{"formula": "ordered PbS0.25Se0.5Te0.25", "sg": "#123", "case": "biaxially strained by +0.5% in the (001) plane", "xc": "HLE17", "calculated band-gap energy [eV]": 0.89}
{"formula": "CsTiGeI6", "sg": "C2", "xc": "HSE06", "calculated band-gap energy [eV]": 1.95}
{"formula": "Tl2SrO2", "sg": "#166", "xc": "r²SCAN+rVV10", "calculated band-gap energy [eV]": 1.97}
{"formula": "cobalt phosphosulfide (0 1 0) surface", "sg": "#14", "case": "10.7 Å thick layer", "measured": "bulk CoPS (pyrite-type derivative, tetragonal): band gap = 0.4 eV (298 K)", "xc": "r²SCAN+rVV10", "calculated band-gap energy [eV]": 0.29}
{"formula": "La2SiP", "sg": "#63", "xc": "r²SCAN+rVV10", "calculated band-gap energy [eV]": 0.00}
{"formula": "dysprosium vanadate", "sg": "#141", "measured": "optical gap = 3.72 eV (roughly, at an unstated temperature, by diffuse reflectance, on a polycrystal)", "xc": "HSE06", "remark": "4f levels left out", "calculated band-gap energy [eV]": 4.49}
{"formula": "cubic double perovskite strontium aluminum tantalate", "xc": "HSE06", "calculated band-gap energy [eV]": 5.23}
{"formula": "Bi12TiO20", "sg": "I23", "case": "on the r2SCAN structure", "measured": "band gap = 3.1 eV (sillenite, single crystal)", "xc": "r²SCAN0", "calculated band-gap energy [eV]": 4.52}
{"formula": "ZnAs2Cl2", "sg": "R-3m", "xc": "HSE06", "calculated band-gap energy [eV]": 2.28}
{"formula": "Cs3AsSe4", "sg": "#62", "case": "start: r²SCAN", "xc": "GW (G0W0@r²SCAN)", "calculated band-gap energy [eV]": 3.36}
{"formula": "SrYAgSe3", "sg": "#63", "xc": "HSE06", "calculated band-gap energy [eV]": 2.18}
{"formula": "Rb2Cu2PuSe4", "sg": "#12", "xc": "r²SCAN+rVV10", "calculated band-gap energy [eV]": 0.21}